Computed values

| compound | theory | volume [Å³/atom] | experiment |
|---|---|---|---|
| wurtzite zinc telluride | Stillinger-Weber (force field) | 28.4 | volume 27.59 Å³/atom (diffraction) |